First-principles data

triclinic C6H12N4OS (P-1) was studied in r²SCAN+SOC, where its r2SCAN band gap with spin-orbit coupling equals 2.82 eV.
Within r²SCAN+SOC, LiAgSe (Pmn21) is found to have a r2SCAN band gap with spin-orbit coupling of 1.03 eV.
cubic Cl6KP (F-43m) was studied in r²SCAN+SOC, where its r2SCAN band gap with spin-orbit coupling equals 1.45 eV.
Sr3Al2N4 (Pnna) was studied in r²SCAN+SOC, where its r2SCAN band gap with spin-orbit coupling equals 2.43 eV.
Within r²SCAN+SOC, monoclinic AsCl6HRb2 (Cm) is found to have a r2SCAN band gap with spin-orbit coupling of 3.47 eV.
Within r²SCAN+SOC, monoclinic C17H10F5FeNO (P2_1) is found to have a r2SCAN band gap with spin-orbit coupling of 1.90 eV.
As measured, AsIn (F-43m) has a band gap of 0.35 eV (bulk). zincblende AsIn was studied in r²SCAN+SOC, where its r2SCAN band gap with spin-orbit coupling equals 0.00 eV.
monoclinic Cs2CaAg2(SCN)6·2H2O (P2_1/c) was studied in r²SCAN+SOC, where its r2SCAN band gap with spin-orbit coupling equals 3.70 eV.
orthorhombic sodium lead indium bromide Na2Pb2InBr7 (Imm2) was studied in r²SCAN+SOC, where its r2SCAN band gap with spin-orbit coupling equals 1.46 eV.
Measurements on Sn3O4 (phase not stated) find an optical gap of 2.73 eV (microwave-hydrothermal flower-like microspheres). Within r²SCAN+SOC, Sn3O4 (P42/mbc) is found to have a r2SCAN band gap with spin-orbit coupling of 1.85 eV.
triclinic C16H15N3O3S (P-1) was studied in r²SCAN+SOC, where its r2SCAN band gap with spin-orbit coupling equals 2.05 eV.
Cs3ScSb2 (Ibam) was studied in r²SCAN+SOC, where its r2SCAN band gap with spin-orbit coupling equals 1.04 eV.
monoclinic C12H10Cl3NO3S (P2_1/m) was studied in r²SCAN+SOC, where its r2SCAN band gap with spin-orbit coupling equals 4.04 eV.
Within r²SCAN+SOC, monoclinic As4Si2Sr3 (C2/c) is found to have a r2SCAN band gap with spin-orbit coupling of 1.18 eV.
orthorhombic BrCl3PbSn (Cmcm) was studied in r²SCAN+SOC, where its r2SCAN band gap with spin-orbit coupling equals 2.48 eV.
Within r²SCAN+SOC, orthorhombic francium magnesium aluminum fluoride FrMgAlF6 (Imma) is found to have a r2SCAN band gap with spin-orbit coupling of 7.74 eV.
Within r²SCAN+SOC, monoclinic C12H10AgN3O5 (C2) is found to have a r2SCAN band gap with spin-orbit coupling of 2.05 eV.
Within r²SCAN+SOC, rhombohedral Cl6Cs4Ge (R-3c) is found to have a r2SCAN band gap with spin-orbit coupling of 4.10 eV.
Within r²SCAN+SOC, monoclinic BrCl2ScY (C2/m) is found to have a r2SCAN band gap with spin-orbit coupling of 0.79 eV.
Within r²SCAN+SOC, RuSbAs (Pmn21) is found to have a r2SCAN band gap with spin-orbit coupling of 0.13 eV.
rhombohedral Ga2O7Sb2Sr (R32) was studied in r²SCAN+SOC, where its r2SCAN band gap with spin-orbit coupling equals 3.61 eV.
RbTi2(PO4)3 (R-3c) was studied in r²SCAN+SOC, where its r2SCAN band gap with spin-orbit coupling equals 3.17 eV.
orthorhombic AtCl2Li3 (Imm2) was studied in r²SCAN+SOC, where its r2SCAN band gap with spin-orbit coupling equals 3.42 eV.
triclinic C20H10Cl2N2O2 (P-1) was studied in r²SCAN+SOC, where its r2SCAN band gap with spin-orbit coupling equals 1.36 eV.
monoclinic C12H16N6O6 (P2_1/c) was studied in r²SCAN+SOC, where its r2SCAN band gap with spin-orbit coupling equals 2.33 eV.
Within r²SCAN+SOC, monoclinic C3H10N2O3 (P2_1/c) is found to have a r2SCAN band gap with spin-orbit coupling of 5.69 eV.
Within r²SCAN+SOC, monoclinic C12H17PS3 (P2_1) is found to have a r2SCAN band gap with spin-orbit coupling of 3.28 eV.
Within r²SCAN+SOC, rhombohedral sodium platinum rhodium oxide Na3PtRh3O8 (R-3m) is found to have a r2SCAN band gap with spin-orbit coupling of 1.73 eV.
Within r²SCAN+SOC, hexagonal Ba5FO15Re3 (P6_3cm) is found to have a r2SCAN band gap with spin-orbit coupling of 2.98 eV.
Experimentally, BiNbO4 (Pnna) has an optical gap of 3.08 eV (at an unstated temperature, by diffuse reflectance, on a polycrystal). Within r²SCAN+SOC, monoclinic bismuth niobium oxide BiNbO4 (C2/c) is found to have a r2SCAN band gap with spin-orbit coupling of 2.51 eV.
rhombohedral ordered Cd0.8Zn0.2S (R3m) was studied in r²SCAN+SOC, where its r2SCAN band gap with spin-orbit coupling equals 1.60 eV.
monoclinic barium bismuth gold telluride BaBiAuTe3 (P2_1/m) was studied in r²SCAN+SOC, where its r2SCAN band gap with spin-orbit coupling equals 0.00 eV.